Computed values

Experiment gives Ge (Fd-3m) a shear modulus of 52 GPa (300 K, sqrt(C44(C11-C12)/2) from single-crystal constants), a Young's modulus of 128 GPa, a C11 of 131.5 GPa (298 K), a C12 of 48.3 GPa (single crystal, 300 K) and a C44 of 67 GPa (cubic, single crystal, 298 K, adiabatic). Within GGA-PBEsol, diamond-cubic Ge (Fd-3m) is found to have a N(E) within ~0.2 eV of EF of 0.018 states/eV per atom, a shear modulus (VRH average) of 48.00 GPa, a VRH Young's modulus of 116.4 GPa, an elastic stiffness c11 of 114.5 GPa, an elastic stiffness c12 of 43.76 GPa and an elastic stiffness c44 of 58.91 GPa.

SnGePb6 (Pmm2) (at 1 GPa) was studied in OFR2, where its N(E) within ~0.2 eV of EF equals 0.260 states/eV per atom.

trigonal Al6Cu2AgNi (P3m1) was studied in GGA-PBEsol, where its N(E) within ~0.2 eV of EF equals 0.288 states/eV per atom, its shear modulus (VRH average) equals 58.83 GPa, its VRH Young's modulus equals 151.2 GPa, its elastic stiffness c11 equals 196.5 GPa, its elastic stiffness c12 equals 88.46 GPa and its elastic stiffness c13 equals 59.03 GPa.

Within r2SCAN meta-GGA, trigonal Ti2Hf2As (P-3m1) (remark: doubtful: the average over energy may be far from the value at the Fermi level itself, and can even change the other way) is found to have a N(E) within ~0.2 eV of EF of 0.748 states/eV per atom.

cubic NiRhAs (F-43m) was studied in GGA-PBEsol, where its N(E) within ~0.2 eV of EF equals 0.607 states/eV per atom, its average band velocity magnitude at EF equals 4.145 10⁵ m/s, its orientationally averaged unscreened plasma frequency equals 5.209 eV and its direction-averaged ρλ equals 11.00 10⁻¹⁶ Ω m².

rhombohedral BiZr2NaTe2 (R-3m) (at 1.5 GPa) was studied in HSE06 hybrid DFT, where its N(E) within ~0.2 eV of EF equals 0.303 states/eV per atom.

Within r2SCAN meta-GGA, tetragonal Sn3ZnSr (I4mm) is found to have a N(E) within ~0.2 eV of EF of 0.341 states/eV per atom, an orientationally averaged unscreened plasma frequency of 6.156 eV and a direction-averaged ρλ of 15.02 10⁻¹⁶ Ω m².

hexagonal TaVCB (P-6m2) was studied in r2SCAN meta-GGA, where its N(E) within ~0.2 eV of EF equals 0.320 states/eV per atom, its average band velocity magnitude at EF equals 4.515 10⁵ m/s, its orientationally averaged unscreened plasma frequency equals 3.927 eV, its in-plane Drude plasma frequency equals 3.113 eV, its bare c-axis plasma frequency ωp,c equals 5.185 eV and its direction-averaged ρλ equals 16.04 10⁻¹⁶ Ω m².

monoclinic ZrVS3Se (Cm) was studied in r2SCAN+D3(BJ)-ATM, where its N(E) within ~0.2 eV of EF equals 0.269 states/eV per atom, its spin polarization near EF equals 86.35 % and its max. atomic spin moment ms equals 1.213 μ_B.

Within r2SCAN+rVV10, WC-type MoC is found to have a N(E) within ~0.2 eV of EF of 0.196 states/eV per atom and an average band velocity magnitude at EF of 5.824 10⁵ m/s.

Within r2SCAN+SOC, orthorhombic Hg4Ca2Ba (Immm) is found to have a N(E) within ~0.2 eV of EF of 0.647 states/eV per atom.

monoclinic NbK2Cl2Br4 (C2/m) was studied in r2SCAN meta-GGA, where its N(E) within ~0.2 eV of EF equals 1.051 states/eV per atom.